formula  symmetry  case  expt.  functional  remark  volume per atom [Å³/atom]
Cu3NiTe3Se  R3m  -  -  r2SCAN  -  23.0
Y3Rh2Ga4  C2/m  -  -  r2SCAN  -  19.9
Mg2Co10As3P  C2  -  -  HSE06  doubtful: it relaxed to a cell whose proportions differ from the given one's by over 8%  14.6
TiInCl6  R-3  -  -  r2SCAN  -  23.8
Ca2Au3As  Fmmm  -  -  r2SCAN  -  22.6
V2P3O10  P21/m  -  -  r2SCAN+U  -  11.7
Sr2Sn3Bi3  P-62m  -  -  r2SCAN+rVV10  -  32.5
Mg2In2Te5  R-3m  no spin  -  r2SCAN+rVV10  -  32.3
LiZrPtIn  P4/nmm  -  -  PBEsol  -  18.0
Zr2ZnAl  P4/mmm  -  -  optPBE-vdW  -  19.1
K4La3PrSe8  R-3m  -  -  r2SCAN+rVV10  -  31.6
Cs2Au3  Cmce  -  -  r2SCAN+rVV10  -  30.9
Tb2FeC4  Ibam  -  -  r2SCAN  -  13.0
SbAsN2O2  P1  -  -  HSE06  -  17.7
stannous oxide (SnO)  P213  -  SnO (P4/nmm): volume 17.46 Å³/atom (diffraction)  LDA  -  17.1
Cs2VI5Cl  Cm  -  -  r2SCAN+U+rVV10  -  39.0